Calculated properties

Sm3YRh4 (Im-3m)
functional: PET-OMat-S (machine-learned potential)
shear modulus (VRH average): 32.78 GPa
Hill-averaged Young's modulus: 88.60 GPa
maximum zone-centre vibrational frequency of the computational cell: 153.8 cm-1
mixing energy relative to SmRh and YRh in the Pm-3m structure: 3.983 meV atom⁻¹
isotropic Poisson ratio (VRH): 0.351
polycrystalline longitudinal sound velocity: 3.914 km/s

rhombohedral RhF3 (rhodium fluoride) (R-3c)
functional: r2SCAN with spin–orbit coupling
remark: The undoped crystal's own electrons and holes change the coefficient by 10 μV/K or more up to 10¹⁸ per cm³ at 900 K, and the second set's often at heavier doping and lower temperature too. Those values hang on the gap, and on giving electrons and holes the same relaxation time. r2SCAN usually makes a gap too narrow. HSE06 gives these bands a gap of 3.12 eV
intrinsic electrical conductivity in the a direction divided by the relaxation time at 900 K: 0.0048 ×10¹⁸ per Ω m s
relaxation-time-normalized electrical conductivity of the undoped crystal parallel to the c axis at 900 K: 0.0048 ×10¹⁸ per Ω m s

tetragonal Na2LiAsS4 (I-42m)
functional: HSE06
calculated band gap: 2.72 eV

tetragonal Li2CN2(101)/tetragonal CaCrO4(101) junction
functional: r2SCAN+rVV10
work of separation W_sep: 0.691 J m⁻²
smallest cross-interface atomic separation: 2.00 Å
interface dipole Δ: 0.915 eV

Zr3TaSi2 (P-3m1)
functional: PET-OMat-S (machine-learned potential)
shear modulus (VRH average): 38.89 GPa
Hill-averaged Young's modulus: 106.3 GPa
C11: 190.2 GPa
C12: 141.7 GPa
C13: 72.17 GPa
C33: 248.9 GPa

WPd7Pt (Imm2)
functional: MGGAC
D(E) averaged from about 0.2 eV below to about 0.2 eV above EF: 0.694 states/eV per atom

NaCa3RuO6 (R-3c), at 300 K
functional: r2SCAN
lattice thermal conductivity (κl) along [100]: 4.3 W/mK
b-axis lattice thermal conductivity: 4.3 W/mK
lattice thermal conductivity along [001]: 5.5 W/mK

Sr3Fe2TiO9 (P-3m1)
functional: r2SCAN+U
rigidity modulus: 105 GPa
tensile modulus: 261 GPa
Poisson ratio (ν): 0.24
crystal density: 5.41 g cm⁻³
incompressibility K: 169 GPa
AU: 0.06

tetragonal NiSi3P4(101)/hexagonal GaN(11-20) junction
functional: r2SCAN+rVV10
work of separation W_sep: 1.41 J m⁻²
smallest cross-interface atomic separation: 1.76 Å
interface dipole Δ: 0.73 eV

tetragonal Pb4Ga4GeS12 (P-421c)
functional: r2SCAN
conduction-band density-of-states effective mass: 2.2 m0
effective density of states in the conduction band at room temperature: 8.2e+19 cm^-3
ΔE to next CB: 0.00 eV
mh*: 7.8 m0
valence band DOS mass: 7.3 m0
300 K effective density of valence-band states NV: 5e+20 cm^-3

LaIr3B2 (P6/mmm), (10-10) surface, ending in half a plane of LaIr over B
functional: r2SCAN
surface energy σ: 2.27 J m⁻²

orthorhombic SrWON2 (Pmc21)
functional: r2SCAN
zz component of the Sr electric-field-gradient tensor in its principal axis system: -2.28 ×10²¹ V/m²
ηQ(Sr): 0.04
absolute value of the nuclear quadrupole coupling constant of strontium: 16.8 MHz
highest ν_NQR(Sr): 2.80 MHz
zz component of the W electric-field-gradient tensor in its principal axis system: -33.3 ×10²¹ V/m²
ηQ(W): 0.76

Zr3Se3S (Cm)
functional: r2SCAN+rVV10
remark: the magnetic order is undecided
maximum local moment m_max: 0.12 Bohr magnetons
spontaneous magnetization: 0.02 T
absolute spin polarisation at the Fermi level: 4 %
magnetic energy difference ΔE = E_other − EFM (lowest-energy other order): 2 meV per magnetic atom

orthorhombic ordered Hg0.5Cd0.5S (Pna21)
functional: r2SCAN+rVV10 and r2SCAN
conduction-band Fröhlich electron–phonon coupling constant: 0.463
electron polaron stabilization energy: 13 meV
polaron effective mass m*p (electron): 0.094 m0
hole Fröhlich coupling constant: 1.30
E_bind of the hole polaron: 36 meV
mean LO phonon frequency ωLO: 27 meV

Heusler Mn2VGa (Fm-3m)
functional: r2SCANh
V/N: 14.6 A^3/atom
lab value: volume = 14.15 Å³/atom (diffraction)

melt-quenched amorphous Y2O3-doped SiO2 (12.4 mol% Y2O3)
functional: a learned potential
density (d): 2.807 g cm⁻³
number of atoms per unit volume: 68.142 atoms/nm³
average cation coordination number: 4.469

tetragonal Ba2Zn3GaGe4 (barium zinc gallium germanide) (P-4m2)
functional: r2SCAN
CIELAB lightness L*: 78
color coordinate a*: 0.00
yellowness (b*): -4
C*: 4

orthorhombic intermetallic WRuIrCu (Pmmm)
functional: SevenNet-0 (machine-learned potential)
lowest Γ-point phonon frequency excluding acoustic modes (imaginary reported as negative): 55.72 cm-1

tetragonal Na2CaP4O12 (P4/nbm), at 300 K
functional: r2SCAN
median mean free path of heat-carrying phonons: 8.0 nm
median heat-carrier speed: 2.9 km/s

rhombohedral Na3TaSSe3 (R3m)
functional: PBEsol
shear modulus (VRH average): 3.33 GPa
Hill-averaged Young's modulus: 8.75 GPa
C11: 11.80 GPa
C12: 4.36 GPa
C13: 7.09 GPa
C33: 10.82 GPa

monoclinic Ag6SF5 (C2/m)
functional: r2SCAN
bandwidth of hyperbolic dispersion: 0.26 eV
average interband dielectric loss factor ε″ over the 800–2500 nm band: 2.7

PtICl3 (C2/m)
functional: r2SCAN+rVV10 shifted to the HSE06 gap
calculated blueshift of the absorption onset from the bandgap: 0.46 eV
E_onset (direct absorption, α = 10/μm): 2.14 eV
optical absorption coefficient for vertical transitions at a wavelength of 589 nm: 6.9 per μm
ideal PCE at 0.5 μm absorber thickness (direct transitions only): 21.6 %

rhombohedral Al13Ti3O21 (aluminum titanium oxide) (R-3)
functional: r2SCAN
remark: the magnetic order is undecided
magnetization M: 0.01 Bohr magnetons per atom

orthorhombic RbLaF4 (rubidium lanthanum fluoride) (Pnma)
functional: HSE06
BTE-calculated a-axis lattice thermal conductivity κL at room temperature at the HSE06 level: 1.66 W/mK
κ_lat along the b axis at room temperature from the phonon Boltzmann equation in HSE06: 2.27 W/mK
c-axis lattice thermal conductivity at room temperature from the Boltzmann transport equation with HSE06: 1.14 W/mK
Λ at κ_cum/κL = 0.5 (HSE06 phonon BTE, 300 K): 10.7 nm
mean phonon thermal conductivity κph at room temperature for isotopically pure material (Boltzmann transport, HSE06): 1.69 W/mK
HSE06-BTE ratio of four-phonon to total scattering for heat-conducting modes at room temperature: 8.0 %

tetragonal Li2TcF6 (lithium technetium fluoride) (P42/mnm)
functional: r2SCAN
E_hull: 0.0 meV atom⁻¹
cohesion energy: 4.47 eV/atom
crystal density: 3.82 g cm⁻³

monoclinic Ca4LaO(BO3)3 (Cm), Ca antisite on the La site
functional: DD-RSH-CAM
remark: further charges may be stable
charge-state transition level (0/-) referenced to the VBM: 1.99 eV
charge-state transition level (0/-) under the CBM: 6.06 eV

tetragonal WSi2 (I4/mmm)
functional: r2SCAN+rVV10
crystal density: 9.95 g cm⁻³
energy relative to competing phases: -107 meV atom⁻¹
cohesion energy: 6.34 eV/atom
DOS at the Fermi level: 0.06 per eV per atom
lab value: density = 9.75 g/cm³ (MoSi2 type (C11b), X-ray density)

orthorhombic intermetallic V5Ru6Zn (Cmmm)
functional: r2SCAN
rigidity modulus: 110 GPa
tensile modulus: 288 GPa
Poisson ratio (ν): 0.31
crystal density: 9.63 g cm⁻³
incompressibility K: 255 GPa
AU: 0.03

chalcopyrite CuAlTe2, -2.25% uniaxial strain along [001]
functional: TASK
calculated smallest valence-to-conduction band gap at the same k-point: 2.228 eV
lab value: unstrained CuAlTe2 (chalcopyrite, I-42d): band gap = 2.06 eV (300 K)

cubic intermetallic V6FeGa (Pm-3)
functional: r2SCAN
magnetic transition temperature (MFA): 316 K
Curie–Weiss temperature: -723 K
spin wave (SW) bandwidth WSW: 195 meV

GaN (gallium nitride), Mn–Be complex (Mn_Ga–Be_i)
functional: r2SCAN
association energy (> 0 is attractive) for (Mn_Ga–Be_i)^{3+} from Mn_Ga^{+} + Be_i^{2+}: -0.43 eV
association energy (> 0 is attractive) for (Mn_Ga–Be_i)^{2+} from Mn_Ga^{0} + Be_i^{2+}: 0.43 eV
association energy (> 0 is attractive) for (Mn_Ga–Be_i)^{+} from Mn_Ga^{-} + Be_i^{2+}: 1.35 eV

monoclinic NaCuO2 (sodium copper oxide) (C2/m)
functional: r2SCAN with spin–orbit coupling
remark: The undoped crystal's own electrons and holes change the coefficient by 10 μV/K or more up to 10¹⁸ per cm³ at 600 K and up to 10¹⁹ at 900 K, and the second set's often at heavier doping and lower temperature too. Those values, of which some even have their sign reversed, hang on the gap, and on giving electrons and holes the same relaxation time. r2SCAN usually makes a gap too narrow. HSE06 gives these bands a gap of 2.52 eV
Seebeck coefficient along the most conductive principal axis at 600 K without doping: -352 μV K⁻¹
Seebeck coefficient along the most conductive principal axis at 900 K without doping: -231 μV K⁻¹
zero-doping Seebeck coefficient at 600 K in the second most conductive principal direction: -804 μV K⁻¹
zero-doping Seebeck coefficient at 900 K in the second most conductive principal direction: -588 μV K⁻¹
600 K undoped thermopower along the axis of third-highest σ: 357 μV K⁻¹
900 K undoped thermopower along the axis of third-highest σ: 316 μV K⁻¹